DFT results

## W2CoPt (space group I4/mmm)
r²SCAN results
K$_{0}$: 283 GPa

## CrRu$_{2}$Ir$_{5}$ (space group Fmm2)
r²SCAN results
K$_{0}$: 330 GPa

## Mg$_{2}$RuO$_{4}$ (space group P4$_{1}$22)
r²SCAN results
K$_{0}$: 164 GPa

## Ni$_{2}$SnO$_{4}$ (space group Fd$\bar{3}$m)
MACE-MPA-0 (machine-learned potential) results
remark: not the ground state
K$_{0}$: 173 GPa

## O'3-NaNiO2 (space group C2/m)
PBE+U results
K$_{0}$: 94 GPa
expt.: bulk modulus 119.6 GPa (monoclinic Jahn-Teller distorted layered, 290 K, high-pressure neutron powder diffraction)

## Zr$_{6}$IrP$_{2}$ (space group P$\bar{6}$2m)
r²SCAN results
K$_{0}$: 140 GPa

## Sr$_{2}$Pd$_{2}$Ge (space group Fdd2)
r²SCAN results
K$_{0}$: 57 GPa

## ZrNiGa$_{2}$ (space group I4mm)
r²SCAN results
K$_{0}$: 143 GPa